Computed values

compound & space group & case & experimental value & functional & remark & result \\
\hline
a-HZO (Zr:Hf = 54:46) & - & - & - & r²SCAN+rVV10 & a learned potential made the glass & electronic dielectric constant 4.49; static dielectric constant (electronic + ionic) 20.0 \\
C12H10MnN4O10 & C2/c & - & - & r²SCAN+rVV10 & - & shortest O–H distance 1.02 Å; shortest C–H distance 1.08 Å; shortest C–O distance 1.25 Å; shortest C–N distance 1.33 Å; shortest Mn–O distance 2.13 Å \\
Ag2HgGeTe2Se2 & C2 & vacant tellurium site (Va_Te) & - & r²SCAN+rVV10 with HSE06 band edges & further charges may be stable & no-phonon line energy for hole trapping by the defect in charge state +1 0.43 eV; Franck–Condon shift for hole capture at charge +1 0.32 eV; mean phonon energy ħω for hole capture at q = +1 10 meV; lower-bound estimate of the Huang–Rhys parameter S for hole trapping in charge state +1 33.2; classical barrier for nonradiative hole capture in charge state +1 0.01 eV \\
Nb2AuN & Cmcm & - & - & r2SCAN & - & zz component of the N electric-field-gradient tensor in its principal axis system 0.35 ×10²¹ V/m²; nitrogen electric field gradient (EFG) asymmetry parameter 0.57; N quadrupolar coupling constant CQ (absolute value) 0.172 MHz; N NQR frequency ν_NQR (highest line) 0.154 MHz \\
CoGa contact on InGaP2 (001) & - & - & - & r²SCAN with HSE06 band edges & this method failed a lab check: a barrier's change between two contacts on one III–V crystal; this method failed a lab check: a barrier's change between two nitrides or other such compounds on Si or Ge & n-type barrier height 0.81 eV; p-type barrier height 0.92 eV \\
Y2Co3Ga4 & Fmmm & - & - & r2SCAN & - & magnetization M 0.15 μB/atom \\
LiGaWMo2O8 & Cmc21 & - & - & HSE06 & - & formation energy -2.00 eV atom⁻¹ \\
BaAu2SiSeS3 & P1 & - & - & r²SCAN+rVV10 & - & distance to the convex hull 68 meV/atom; cohesive energy Ec 4.27 eV atom⁻¹; volumetric mass density 6.16 g/cm³; formation enthalpy with spin-orbit coupling -0.932 eV atom⁻¹ \\
K2FeP2O7 & P-421m & - & - & r²SCAN+U & - & root-mean-square displacement of K along one axis at 0 K 0.061 Å; root-mean-square displacement of Fe along one axis at 0 K 0.048 Å; root-mean-square displacement of P along one axis at 0 K 0.045 Å; root-mean-square displacement of O along one axis at 0 K 0.065 Å \\
YAgO2 & R-3m & - & - & r2SCAN & - & compression modulus 116 GPa \\
Zr2Ta2C3 & R-3m & spin-orbit: if heavy & - & Eliashberg theory (on r²SCAN's linear response, with PBEsol's spin-orbit correction) & - & superconducting transition temperature from isotropic Eliashberg theory 0.0 K; anisotropic Eliashberg Tc (r2SCAN, with any spin-orbit correction) 0.0 K; EPC constant λ 0.32; ω_log (r2SCAN, with any SOC correction) 35.6 meV; electronic heat capacity coefficient calculated with r2SCAN, after any correction for spin-orbit interaction 4.97 mJ/(mol K²); electron–phonon coupling constant times mean square phonon energy (r2SCAN, including any spin–orbit correction) 803 meV² \\
BaAu3Si & R3m & - & - & r2SCAN & - & reflectivity at 450 nm 35 %; reflectivity at 550 nm 42 %; reflectivity at 633 nm 56 %; reflectivity at 650 nm 58 % \\
MgSc3Mn2 & P4/mmm & - & - & r2SCAN & doubtful: it relaxed to a cell whose proportions differ from the given one's by over 8%; without LO-TO splitting & maximum zone-center phonon frequency (no LO-TO splitting) 257 cm-1 \\
FeRuTe4 & P2/m & - & - & r2SCAN & - & strongest IR peak position 261 cm-1; absolute infrared intensity of the most intense band 778 km/mol; total infrared intensity 2668 km/mol; highest infrared-active longitudinal optical mode frequency 293 cm-1 \\
RbFe2S3 & Cmcm & evaluated at temperature T = 300 K & - & r2SCAN & - & frequency at which the normalised accumulated lattice thermal conductivity for 100 nm crystallites reaches 50% 82 cm-1; frequency at which the normalised accumulated lattice thermal conductivity for 100 nm crystallites reaches 90% 193 cm-1 \\
Na5NbS4Cl2 & Amm2 & - & - & r²SCAN+rVV10 & - & m*_DOS (electrons) 2.0 m₀; Nc at room temperature 7.1e+19 per cm³; CB1–CB2 separation 0.00 eV; effective mass (holes) 1.4 m₀; hole density-of-states effective mass 2.8 m₀; valence-band effective DOS at room temperature 1.2e+20 per cm³ \\
Bi4S4I3Cl & Cm & - & - & rVV10 & - & formation energy -0.68 eV atom⁻¹ \\
CuTiTe2 & P21/m & - & - & r2SCAN & - & formation energy -0.59 eV atom⁻¹ \\
Ba2Ga & I4/mcm & - & - & PBEsol & - & min. optical phonon freq. at Γ (imag. as negative) -72.62 cm-1 \\
Ce2Th3PuP6 & C2/m & - & - & r2SCAN & - & magnitude of the Ce spin magnetic moment with spin-orbit coupling 0.89 μ_B; magnitude of the Pu spin magnetic moment with spin-orbit coupling 4.65 μ_B; net spin magnetic moment including spin–orbit interaction 3.24 μB per formula unit \\
CaAcAsTe & R3m & - & - & r²SCAN+rVV10 shifted to the HSE06 gap & - & long-wavelength refractive index 2.81; clamped-ion dielectric permittivity ε(∞) 7.91; index of refraction at 589 nm 3.62; Δn (long-wavelength limit) 0.041; birefringence (λ = 589 nm) 0.036; E_onset (direct absorption, α = 1/μm) 2.01 eV \\
orthoferrite SmFeO3 & - & - & optical gap 2.06 eV & r²SCANh & 4f levels left out & computed lowest direct bandgap 3.06 eV \\
Zr3N4 & R-3m & - & Zr3N4 (I-43d): volume 10.94 Å³/atom (diffraction) & r2SCAN & - & cell volume per atom 12.3 Å³ per atom \\
In7P6Sb & R3m & shear strain of +1.5% between the [1-100] and [11-20] directions & - & PBEsol & - & E_strained − E_unstrained 0.443 meV/atom; shearing stress (τ) 0.422 GPa \\
MnNiPdAu & I-4m2 & - & - & r2SCAN & - & formation energy -0.23 eV atom⁻¹ \\
Li4OsH6 & R-3c & - & - & r2SCAN & - & electron–LO-phonon coupling constant αe 2.55; polaron binding energy E_pol (electron) 151 meV; electron polaron mass 1.5 m₀; dimensionless Fröhlich hole–phonon coupling constant 6.42; average LO phonon energy 57 meV \\
Sr2ScBi2 & Ibam & - & - & r²SCAN+rVV10 & - & zz component of the Sr electric-field-gradient tensor in its principal axis system 1.87 ×10²¹ V/m²; strontium electric field gradient (EFG) asymmetry parameter 0.10; Sr quadrupolar coupling constant CQ (absolute value) 13.8 MHz; Sr NQR frequency ν_NQR (highest line) 2.29 MHz; zz component of the Sc electric-field-gradient tensor in its principal axis system -3.15 ×10²¹ V/m²; scandium electric field gradient (EFG) asymmetry parameter 0.61 \\
Ba6Sb2AsSe & P21/c & - & - & r²SCAN+rVV10 & - & Bader partial charge averaged over Ba sites 1.23 e; Bader partial charge averaged over Sb sites -1.98 e; Bader partial charge averaged over As sites -1.91 e; Bader partial charge averaged over Se sites -1.51 e \\
TlCu2InCl6 & R-3 & - & - & G0W0+BSE & - & exciton binding energy (lowest direct state) 0.701 eV; lowest bright exciton energy 2.899 eV; real part of the complex refractive index at 589 nm with excitonic effects 1.952 \\
Sc3FeB7 & Cmcm & - & - & r2SCAN & - & modulus of rigidity (G) 194 GPa; modulus of elasticity in tension 440 GPa; Poisson's ratio (μ) 0.13; volumetric mass density 4.15 g/cm³; bulk modulus 200 GPa; universal elastic anisotropy index 0.05 \\
Na3Li5Te4 & P-43m & - & - & HSE06 & doubtful: it includes the strain energy of another functional's geometry & ΔH_mix relative to Li2Te (Fm-3m) and Na2Te (Fm-3m) 43.28 meV/atom \\
Sr3ScRhO6 & R-3c & - & - & r2SCAN & - & a-axis thermal pressure coefficient at room temperature 4.1 MPa/K; temperature derivative of thermal pressure in the b direction at room temperature 4.1 MPa/K; c-axis thermal pressure coefficient at room temperature 3.5 MPa/K \\